Calculated properties

Crystal	Space group	System	Functional	Remark	Result	experiment
MgAu4Al3	I4/mmm	-	DFT-r2SCAN	-	electrons per atom (filled shells, Au 5d) 9.6; band centre from the Fermi level (filled shells, Au 5d) -5.90 eV; electrons per atom (filled shells, Al 3p) 2.6; band centre from the Fermi level (filled shells, Al 3p) -4.83 eV	-
half-Heusler TiNiSn	F-43m	-	revPBE+D3	-	bulk modulus 140 GPa	bulk modulus = 124.9 GPa
W2Rb2O7	P21/c, No. 14	-	derived from G₀W₀@HSE06	-	widening of HSE06's gap by G0W0 0.89 eV	-
YS on Si(001)	-	-	r2SCAN with HSE06 band edges	this method failed its lab check	electron barrier 0.75 eV; hole barrier 0.36 eV	-
TcSCl3	P1, No. 1	-	r2SCAN+rVV10	-	cohesive energy 3.56 eV/atom; density 3.15 g/cm³	-
CoAgF4	Cmmm, No. 65	-	r2SCAN+U	has imaginary modes; without LO-TO splitting	highest zone-center phonon frequency 560 cm⁻¹	-
LaF2I	R-3m	+3% biaxial strain in the (0001) plane	HSE06+D3	-	volume 23.4 Å³ per atom	-
ordered RbMgAs0.5Sb0.5	P4mm, No. 99	-	PET-OMat-S (machine-learned potential)	-	shear modulus (Hill average) 13.71 GPa; Young's modulus (Hill average) 33.64 GPa; elastic constant C11 49.98 GPa; elastic constant C12 8.78 GPa; elastic constant C13 11.76 GPa; elastic constant C33 26.70 GPa	-
Au5Rb7O2	Immm, No. 71	(101) facet, outermost layer a half-occupied layer of Rb, subsurface Au	DFT-r2SCAN	-	surface energy 0.23 J/m²	-
K2BaMnV2O8	P-3m1	-	DFT-HSE06	-	volume 14.9 Å³ per atom	volume = 15.02 Å³/atom (293 K, diffraction)
TaNiSe3	Ama2	-	r2SCAN+rVV10	-	electrons per atom (filled shells, Ni 3d) 8.7; band centre from the Fermi level (filled shells, Ni 3d) -1.99 eV; electrons per atom (filled shells, Ta 5d) 3.9; electrons per atom (filled shells, Se 4p) 4.4; band centre from the Fermi level (filled shells, Se 4p) -3.46 eV	-
SnMnO3	C2/c, No. 15	-	r2SCAN+U	-	distance to the next valence band of its spin 0.06 eV	-
SnFeNiMgSe4	Pmmn, No. 59	-	r2SCAN+rVV10	-	density 5.52 g/cm³; energy above competing phases 66 meV/atom; cohesive energy 3.85 eV/atom; states at Fermi level 0.60 per eV per atom	-
NiSc2Mg	P4/mmm, No. 123	-	MACE-MPA-0 (machine-learned potential)	-	volume 19.8 Å³ per atom	-
Hf3Fe8Ge	R3m	-	DFT-r2SCAN	-	states at Fermi level with spin-orbit coupling 0.41 per eV per atom	-
RuCrCaP2	I-4m2, No. 119	-	DFT-r2SCAN	-	bulk modulus 97 GPa	-